Computed values

Calculations on MgCd3Te4 (P3m1) (on the lattice of MgZn3Te4) with HSE06 yield a computed minimum direct energy gap of 2.333 eV.

Calculations on monoclinic Pt5RhTi6 (C2/m, monoclinic) with r2SCAN yield a ρλ along the worst axis of 12.3 ×10⁻¹⁶ Ω m².

Calculations on trigonal Mg4Y2Ca3 (P-3m1, trigonal) with r2SCAN yield a Ca 3d projected DOS at the Fermi level (states/eV per Ca atom) of 0.73 and an Y 4d projected DOS at the Fermi level (states/eV per Y atom) of 1.66.

Calculations on monoclinic Ir2Ag3LiO6 (C2/m, monoclinic) with r2SCAN yield a mean atoms-in-molecules (AIM) basin volume for Li of 3.1 Å³, a mean atoms-in-molecules (AIM) basin volume for Ag of 18.8 Å³, a mean atoms-in-molecules (AIM) basin volume for Ir of 12.1 Å³ and a mean atoms-in-molecules (AIM) basin volume for O of 11.4 Å³.

With r2SCAN, we obtain for monoclinic Al2GaZn8 (C2/m, monoclinic) an ε″ (interband, 0.5 eV) of 169, an ε″ (interband, 0.75 eV) of 46, an ε″ (interband, 1 eV) of 19, an ε″ (interband, 1.25 eV) of 10, an ε″ (interband, 1.5 eV) of 7.3 and an ε″ (interband, 2 eV) of 9.5.

With r2SCAN, we obtain for cubic ZnRh2W (Fm-3m, cubic) (remark: the magnetic order is undecided) a total magnetic moment per atom of 0.25 Bohr magnetons per atom.

With r2SCAN+U+rVV10, we obtain for tetragonal WTl2OCl5 (I4mm, tetragonal) a formation energy relative to the convex hull of 14 meV per atom and a density of 5.80 g/cm^3.

With r2SCAN, we obtain for rhombohedral ReCaF6 (R-3, rhombohedral) a modulus of the Re atomic spin moment with SO coupling of 1.46 Bohr magnetons.

With r2SCAN+rVV10, we obtain for Fm-3m Rh(110) on F-43m GaP(110) a shortest film–substrate distance of 2.15 angstrom and an interface dipole potential of -0.264 eV.

With HSE06, we obtain for the rhombohedral Zn2PdBa (11-20) surface (R3m, rhombohedral) (film thickness 6.6 Å) a computed bandgap of 0.00 eV.

Calculations on monoclinic MoMgSe4 (P2/c, monoclinic) with r2SCAN (remark: without LO-TO splitting) yield a highest phonon wavenumber at q = 0 (without LO–TO splitting) of 278 1/cm.

With GW (G0W0@r2SCAN), we obtain for chalcopyrite AlAgS2 (I-42d, tetragonal) a computed direct band gap of 3.43 eV, a quasiparticle renormalization factor Z at the VBM of 0.78, a Z factor at the conduction band edge of 0.81, a computed band gap including spin-orbit coupling of 3.42 eV and a computed direct band gap with SOC of 3.42 eV. As measured, it has a band gap of 3.13 eV (single crystal, room-temperature gap).

With r2SCAN, we obtain for orthorhombic GaIn3 (Pmmn, orthorhombic) a DOS at the Fermi level of 0.40 per eV per atom.

With r2SCAN+rVV10, we obtain for a self-trapped electron polaron in monoclinic Ga2InAs3 (Cc, monoclinic) (remark: no self-trapped carrier was found) a self-trapping energy of 0.00 eV.

With r2SCAN, we obtain for L10 CuNi a T_ord (mean field) of 112 K, a Curie-Weiss temperature θCW of 112 K and a magnon bandwidth W of 432 meV.

Calculations on VFe2Rh (I4/mmm) with r2SCAN (remark: doubtful) yield a total magnetic moment per atom of 1.08 Bohr magnetons per atom.